Computed values

Calculations on ditantalum silicide (space group I4/mcm) with PET-OMAD-S (machine-learned potential) yield a shear modulus (VRH average) of 90.96 GPa, a polycrystalline Young's modulus (Hill) of 235.7 GPa, an elastic modulus C<sub>11</sub> of 292.9 GPa, an elastic modulus C<sub>12</sub> of 155.9 GPa, an elastic modulus C<sub>13</sub> of 142.5 GPa and an elastic modulus C<sub>33</sub> of 263.9 GPa.

With PET-OMAD-S (machine-learned potential), we obtain for B<sub>3</sub>InN<sub>4</sub> (space group P-43m) a shear modulus (VRH average) of 156.6 GPa, a polycrystalline Young's modulus (Hill) of 393.5 GPa, an elastic modulus C<sub>11</sub> of 439.9 GPa, an elastic modulus C<sub>12</sub> of 184.7 GPa, an elastic modulus C<sub>44</sub> of 179.5 GPa and a Hill-averaged Poisson ratio of 0.257.

Calculations on B<sub>6</sub>NbTa<sub>2</sub> (space group R-3m) with GGA-PBEsol yield a shear modulus (VRH average) of 221.2 GPa, a polycrystalline Young's modulus (Hill) of 537.5 GPa, a highest Gamma-point phonon wavenumber of the calculated cell of 810.9 cm^-1, a mixing energy relative to TaB<sub>2</sub> and NbB<sub>2</sub> in the P6/mmm structure of -3.619 meV per atom, a Hill-averaged Poisson ratio of 0.215 and a longitudinal acoustic velocity (polycrystalline average) of 7.589 km/s.

With GGA-PBEsol, we obtain for zinc-blende CdS (space group F-43m) a shear modulus (VRH average) of 17.35 GPa, a polycrystalline Young's modulus (Hill) of 47.59 GPa, an elastic modulus C<sub>11</sub> of 74.38 GPa, an elastic modulus C<sub>12</sub> of 55.58 GPa, an elastic modulus C<sub>44</sub> of 26.11 GPa and a highest Gamma-point phonon wavenumber of the calculated cell of 285.6 cm^-1. As measured, CdS (P63mc) has a Young's modulus of 45 GPa. As measured, CdS (hexagonal, P63mc) has a shear modulus of 15 GPa (293 K, polycrystal average from single-crystal data).

Calculations on Al<sub>2</sub>C<sub>2</sub>Ta<sub>3</sub>Ti (space group P3m1) with SevenNet-l3i5 (machine-learned potential) yield a shear modulus (VRH average) of 72.15 GPa, a polycrystalline Young's modulus (Hill) of 189.4 GPa, an elastic modulus C<sub>11</sub> of 252.7 GPa, an elastic modulus C<sub>12</sub> of 121.2 GPa, an elastic modulus C<sub>13</sub> of 122.4 GPa and an elastic modulus C<sub>33</sub> of 279.7 GPa.

With PET-OMAD-S (machine-learned potential), we obtain for cobalt arsenic sulfide (space group P2<sub>1</sub>3) a shear modulus (VRH average) of 103.6 GPa, a polycrystalline Young's modulus (Hill) of 251.4 GPa, an elastic modulus C<sub>11</sub> of 324.2 GPa, an elastic modulus C<sub>12</sub> of 57.33 GPa, an elastic modulus C<sub>44</sub> of 87.34 GPa and a Hill-averaged Poisson ratio of 0.214.

Calculations on rock salt thallium(I) chloride (space group Fm-3m) with r²SCAN yield a shear modulus (VRH average) of 6.77 GPa, a polycrystalline Young's modulus (Hill) of 18.44 GPa, an elastic modulus C<sub>11</sub> of 48.64 GPa, an elastic modulus C<sub>12</sub> of 9.25 GPa and an elastic modulus C<sub>44</sub> of 2.66 GPa. Experimentally, TlCl (Pm-3m) has a shear modulus of 9 GPa and a Young's modulus of 24 GPa.

With PET-OMAD-S (machine-learned potential), we obtain for CGe<sub>2</sub>Si (space group P-4m2) a shear modulus (VRH average) of 65.56 GPa, a polycrystalline Young's modulus (Hill) of 164.2 GPa, an elastic modulus C<sub>11</sub> of 187.3 GPa, an elastic modulus C<sub>12</sub> of 52.07 GPa, an elastic modulus C<sub>13</sub> of 82.84 GPa and an elastic modulus C<sub>33</sub> of 187.5 GPa.

With GFN1-xTB (tight binding), we obtain for wurtzite BP (space group P63mc) a shear modulus (VRH average) of 137.0 GPa, a polycrystalline Young's modulus (Hill) of 321.0 GPa, an elastic modulus C<sub>11</sub> of 360.9 GPa, an elastic modulus C<sub>12</sub> of 76.62 GPa, an elastic modulus C<sub>13</sub> of 43.24 GPa and an elastic modulus C<sub>33</sub> of 417.7 GPa. Experiment gives BP (F-43m) a shear modulus of 136 GPa and a Young's modulus of 362 GPa (polycrystal, nanoindentation).

With MACE-MPA-0 (machine-learned potential), we obtain for MoNTi (space group I4<sub>1</sub>md) a shear modulus (VRH average) of 92.95 GPa, a polycrystalline Young's modulus (Hill) of 246.3 GPa, an elastic modulus C<sub>11</sub> of 483.4 GPa, an elastic modulus C<sub>12</sub> of 164.0 GPa, an elastic modulus C<sub>13</sub> of 189.4 GPa and an elastic modulus C<sub>33</sub> of 223.6 GPa.

With GGA-PBEsol, we obtain for rock salt magnesium selenide (space group Fm-3m) a shear modulus (VRH average) of 44.38 GPa, a polycrystalline Young's modulus (Hill) of 108.5 GPa, an elastic modulus C<sub>11</sub> of 127.2 GPa, an elastic modulus C<sub>12</sub> of 33.95 GPa and an elastic modulus C<sub>44</sub> of 42.92 GPa.

Calculations on GaMoSi (space group P3<sub>2</sub>12) with PET-OMAD-S (machine-learned potential) yield a shear modulus (VRH average) of 113.9 GPa, a polycrystalline Young's modulus (Hill) of 281.1 GPa, an elastic modulus C<sub>11</sub> of 322.6 GPa, an elastic modulus C<sub>12</sub> of 76.11 GPa, an elastic modulus C<sub>13</sub> of 104.9 GPa and an elastic modulus C<sub>33</sub> of 379.5 GPa.

With GFN1-xTB (tight binding), we obtain for Al<sub>3</sub>AsP<sub>2</sub> (space group I-4m2) a shear modulus (VRH average) of 34.81 GPa, a polycrystalline Young's modulus (Hill) of 89.41 GPa, an elastic modulus C<sub>11</sub> of 123.9 GPa, an elastic modulus C<sub>12</sub> of 29.94 GPa, an elastic modulus C<sub>13</sub> of 53.88 GPa and an elastic modulus C<sub>33</sub> of 98.94 GPa.

Calculations on Au<sub>2</sub>HfZn (space group Fm-3m) with PET-OMAD-S (machine-learned potential) yield a shear modulus (VRH average) of 23.43 GPa, a polycrystalline Young's modulus (Hill) of 66.78 GPa, an elastic modulus C<sub>11</sub> of 162.1 GPa, an elastic modulus C<sub>12</sub> of 141.4 GPa, an elastic modulus C<sub>44</sub> of 40.19 GPa and a Hill-averaged Poisson ratio of 0.425.

Calculations on B1 lanthanum monotelluride with PET-OMAD-S (machine-learned potential) yield a shear modulus (VRH average) of 14.88 GPa, a polycrystalline Young's modulus (Hill) of 41.97 GPa, an elastic modulus C<sub>11</sub> of 164.5 GPa, an elastic modulus C<sub>12</sub> of 35.17 GPa, an elastic modulus C<sub>44</sub> of 1.74 GPa and a Hill-averaged Poisson ratio of 0.411.

Calculations on BaBi<sub>3</sub> (space group Pm-3m) with PET-OMAD-S (machine-learned potential) yield a shear modulus (VRH average) of 20.48 GPa, a polycrystalline Young's modulus (Hill) of 53.37 GPa, an elastic modulus C<sub>11</sub> of 63.60 GPa, an elastic modulus C<sub>12</sub> of 35.96 GPa, an elastic modulus C<sub>44</sub> of 26.66 GPa and a Hill-averaged Poisson ratio of 0.303.

With GGA-PBEsol, we obtain for CdS<sub>2</sub>TeZn<sub>2</sub> (space group P3m1) a shear modulus (VRH average) of 23.49 GPa, a polycrystalline Young's modulus (Hill) of 62.41 GPa, an elastic modulus C<sub>11</sub> of 96.77 GPa, an elastic modulus C<sub>12</sub> of 43.18 GPa and an elastic modulus C<sub>13</sub> of 39.54 GPa.

With GFN1-xTB (tight binding), we obtain for CuAg3Br4 (space group Pm-3m) a shear modulus (VRH average) of 11.42 GPa, a polycrystalline Young's modulus (Hill) of 32.16 GPa, a highest Gamma-point phonon wavenumber of the calculated cell of 142.1 cm^-1, a Hill-averaged Poisson ratio of 0.408, a longitudinal acoustic velocity (polycrystalline average) of 3.462 km/s and a polycrystalline transverse sound velocity of 1.365 km/s.

Calculations on TlY<sub>3</sub>Zn<sub>2</sub> (space group P-3m1) with PET-OMAD-S (machine-learned potential) yield a shear modulus (VRH average) of 28.18 GPa, a polycrystalline Young's modulus (Hill) of 73.24 GPa, a highest Gamma-point phonon wavenumber of the calculated cell of 155.7 cm^-1, a mixing energy relative to YTl and YZn in the Pm-3m structure of -1.818 meV per atom, a Hill-averaged Poisson ratio of 0.299 and a longitudinal acoustic velocity (polycrystalline average) of 3.715 km/s.

With PET-OMAD-S (machine-learned potential), we obtain for BIn<sub>3</sub>Sb<sub>4</sub> (space group P-43m) a shear modulus (VRH average) of 22.74 GPa, a polycrystalline Young's modulus (Hill) of 59.49 GPa, an elastic modulus C<sub>11</sub> of 72.89 GPa, an elastic modulus C<sub>12</sub> of 41.03 GPa, an elastic modulus C<sub>44</sub> of 28.87 GPa and a Hill-averaged Poisson ratio of 0.308.

With PET-OMAD-S (machine-learned potential), we obtain for InNaSe<sub>2</sub> (space group R-3m) a shear modulus (VRH average) of 22.99 GPa, a polycrystalline Young's modulus (Hill) of 58.03 GPa, an elastic modulus C<sub>11</sub> of 81.35 GPa, an elastic modulus C<sub>12</sub> of 30.30 GPa, an elastic modulus C<sub>13</sub> of 23.66 GPa and an elastic modulus C<sub>33</sub> of 55.81 GPa.

Calculations on ordered HgSe<sub>0.5</sub>S<sub>0.5</sub> (space group P-4m2) with GGA-PBEsol yield a shear modulus (VRH average) of 14.50 GPa, a polycrystalline Young's modulus (Hill) of 40.01 GPa, a highest Gamma-point phonon wavenumber of the calculated cell of 254.1 cm^-1, a mixing energy relative to HgS and HgSe in the F-43m structure of 5.022 meV per atom, a Hill-averaged Poisson ratio of 0.380 and a longitudinal acoustic velocity (polycrystalline average) of 3.094 km/s.

Calculations on CdO (space group P63/mmc) with GGA-PBEsol yield a shear modulus (VRH average) of 30.21 GPa, a polycrystalline Young's modulus (Hill) of 84.51 GPa, an elastic modulus C<sub>11</sub> of 190.4 GPa, an elastic modulus C<sub>12</sub> of 106.1 GPa, an elastic modulus C<sub>13</sub> of 96.82 GPa and an elastic modulus C<sub>33</sub> of 288.5 GPa.

With GGA-PBEsol, we obtain for aluminum antimonide (at 8 GPa) a shear modulus (VRH average) of 28.14 GPa, a polycrystalline Young's modulus (Hill) of 76.17 GPa, an elastic modulus C<sub>11</sub> of 110.8 GPa, an elastic modulus C<sub>12</sub> of 74.28 GPa and an elastic modulus C<sub>44</sub> of 37.64 GPa. In experiments on AlSb (F-43m) at ambient pressure, the shear modulus is 31.9 GPa and the C12 is 44.27 GPa (single crystal, 300 K). In experiments on AlSb (cubic ZnS structure, F-43m) at ambient pressure, the C44 is 41.6 GPa. In experiments on AlSb (cubic, F-43m) at ambient pressure, the C11 is 87.7 GPa. In experiments on AlSb (zincblende, F-43m) at ambient pressure, the Young's modulus is 79.4 GPa (isotropic polycrystal average).

With GGA-PBEsol, we obtain for zinc blende aluminium phosphide (biaxial ε<sub>∥</sub> = -1.2%, (001) plane) a shear modulus (VRH average) of 45.81 GPa, a polycrystalline Young's modulus (Hill) of 117.7 GPa, an energy difference ΔE with respect to the unstrained lattice of 2.398 meV per atom, a half-trace of the in-plane stress tensor (compression negative) of -1.578 GPa and a Hill-averaged Poisson ratio of 0.285.

Calculations on Nb<sub>3</sub>Sb (space group Pm-3n) with GGA-PBEsol yield a shear modulus (VRH average) of 89.94 GPa, a polycrystalline Young's modulus (Hill) of 232.8 GPa, an elastic modulus C<sub>11</sub> of 338.3 GPa, an elastic modulus C<sub>12</sub> of 113.8 GPa, an elastic modulus C<sub>44</sub> of 77.52 GPa and a highest Gamma-point phonon wavenumber of the calculated cell of 250.1 cm^-1.

Calculations on O3-NaRhO2 (space group R-3m) with GGA-PBEsol yield a shear modulus (VRH average) of 70.10 GPa, a polycrystalline Young's modulus (Hill) of 178.1 GPa, an elastic modulus C<sub>11</sub> of 282.0 GPa, an elastic modulus C<sub>12</sub> of 92.12 GPa and an elastic modulus C<sub>13</sub> of 74.89 GPa.

Calculations on wurtzite cadmium telluride (space group P6<sub>3</sub>mc) with GGA-PBEsol yield a shear modulus (VRH average) of 13.81 GPa, a polycrystalline Young's modulus (Hill) of 37.32 GPa, an elastic modulus C<sub>11</sub> of 61.11 GPa, an elastic modulus C<sub>12</sub> of 35.06 GPa and an elastic modulus C<sub>13</sub> of 28.35 GPa. Experimentally, CdTe (F-43m) has a shear modulus of 14.2 GPa. Experimentally, CdTe (zincblende, F-43m) has a Young's modulus of 37 GPa.

Calculations on Cd2STe (space group P3m1) with GGA-PBEsol yield a shear modulus (VRH average) of 13.96 GPa, a polycrystalline Young's modulus (Hill) of 38.21 GPa, an elastic modulus C<sub>11</sub> of 67.65 GPa, an elastic modulus C<sub>12</sub> of 40.63 GPa, an elastic modulus C<sub>13</sub> of 34.94 GPa and an elastic modulus C<sub>33</sub> of 80.21 GPa.

With PET-OMAD-S (machine-learned potential), we obtain for ordered ScSb<sub>0.75</sub>P<sub>0.25</sub> (space group Pm-3m) a shear modulus (VRH average) of 39.30 GPa, a polycrystalline Young's modulus (Hill) of 99.90 GPa, a highest Gamma-point phonon wavenumber of the calculated cell of 249.5 cm^-1, a mixing energy relative to ScSb and ScP in the Fm-3m structure of 87.47 meV per atom, a Hill-averaged Poisson ratio of 0.271 and a longitudinal acoustic velocity (polycrystalline average) of 4.901 km/s.

With PET-OMAD-S (machine-learned potential), we obtain for Hf3Sn3N8 (space group R-3m) a shear modulus (VRH average) of 85.10 GPa, a polycrystalline Young's modulus (Hill) of 222.4 GPa, an elastic modulus C<sub>11</sub> of 335.9 GPa, an elastic modulus C<sub>12</sub> of 134.4 GPa, an elastic modulus C<sub>13</sub> of 111.8 GPa and an elastic modulus C<sub>33</sub> of 339.5 GPa.

Calculations on hexagonal zinc sulphide (at 4 GPa) with GGA-PBEsol yield a shear modulus (VRH average) of 33.05 GPa, a polycrystalline Young's modulus (Hill) of 89.00 GPa, an elastic modulus C<sub>11</sub> of 142.6 GPa, an elastic modulus C<sub>12</sub> of 78.61 GPa and an elastic modulus C<sub>13</sub> of 64.15 GPa. Experimentally, ZnS (P63mc) at ambient pressure has a shear modulus of 33.3 GPa (single crystal), a Young's modulus of 87.3 GPa (single crystal), a C11 of 124 GPa (single crystal, ultrasonic), a C12 of 66.3 GPa and a C13 of 50.9 GPa.